According to G0W0+BSE, Si2SSe3 [Cm] has a binding energy E_b of the lowest-energy direct exciton of 0.649 eV and a BSE refractive index at 589 nm of 2.274.

At the HSE06+BSE level, ScK3Cl6 [R-3] (+2.4% uniaxial strain along [0001]) shows a binding energy E_b of the lowest-energy direct exciton of 2.362 eV, a first bright exciton energy E_X of 3.926 eV and a BSE refractive index at 589 nm of 1.752.

At the HSE06+BSE level, C6N4 [P21/c] shows a binding energy E_b of the lowest-energy direct exciton of 0.735 eV and a first bright exciton energy E_X of 2.295 eV.

According to G0W0+BSE, Si2H7NS [Cc] has a binding energy E_b of the lowest-energy direct exciton of 0.678 eV, a first bright exciton energy E_X of 4.662 eV and a BSE refractive index at 589 nm of 1.904.

According to HSE06+BSE, BeHF [I212121] has a binding energy E_b of the lowest-energy direct exciton of 1.759 eV, a first bright exciton energy E_X of 5.867 eV and a BSE refractive index at 589 nm of 1.565.

At the HSE06+BSE level, GaRbF4 [P4/mmm] shows a binding energy E_b of the lowest-energy direct exciton of 1.742 eV, a first bright exciton energy E_X of 6.429 eV and a BSE refractive index at 589 nm of 1.502.

According to HSE06+BSE, Sr2TeBr2 [R-3m] has a binding energy E_b of the lowest-energy direct exciton of 0.441 eV, a first bright exciton energy E_X of 3.499 eV and a BSE refractive index at 589 nm of 2.211.

At the HSE06+BSE level, C7H3F2As [P21/m] shows a binding energy E_b of the lowest-energy direct exciton of 1.645 eV and a first bright exciton energy E_X of 2.153 eV.

At the HSE06+BSE level, HfO2 [Pbcn] shows a binding energy E_b of the lowest-energy direct exciton of 0.630 eV, a first bright exciton energy E_X of 5.807 eV and a BSE refractive index at 589 nm of 2.089. In experiments on HfO2 (phase not stated), the refractive index is 1.95 (infrared).

At the HSE06+BSE level, beta-lutetium pyrosilicate (remark: doubtful) shows a binding energy E_b of the lowest-energy direct exciton of 1.039 eV, a first bright exciton energy E_X of 5.514 eV and a BSE refractive index at 589 nm of 1.844. In the lab, Lu2Si2O7 (C2/m) shows a refractive index of 1.74 (Ce-doped).

At the HSE06+BSE level, BaCF [C2/m] (+2.4% biaxial strain in the (001) plane, other dimensions held) shows a binding energy E_b of the lowest-energy direct exciton of 1.322 eV, a first bright exciton energy E_X of 4.075 eV and a BSE refractive index at 589 nm of 1.761.

According to G0W0+BSE, carbonyl sulfide [R3m] (at 2 GPa) has a binding energy E_b of the lowest-energy direct exciton of 3.215 eV, a first bright exciton energy E_X of 7.213 eV and a BSE refractive index at 589 nm of 1.730. Measurements on COS (R3m) find a refractive index of 1.574 (film, at 670 nm, 50 K, two-angle laser interferometry).

At the HSE06+BSE level, NbTaLu2O8 [P2] (remark: doubtful) shows a binding energy E_b of the lowest-energy direct exciton of 1.218 eV.

According to G0W0+BSE, TiSi3O8 [P3m1] has a binding energy E_b of the lowest-energy direct exciton of 2.495 eV, a first bright exciton energy E_X of 5.532 eV and a BSE refractive index at 589 nm of 1.538.

According to HSE06+BSE, SrH2S2 [P-3m1] has a binding energy E_b of the lowest-energy direct exciton of 1.168 eV and a BSE refractive index at 589 nm of 2.037.

At the HSE06+BSE level, TaZrYO6 [P42nm] shows a binding energy E_b of the lowest-energy direct exciton of 0.537 eV and a BSE refractive index at 589 nm of 2.228.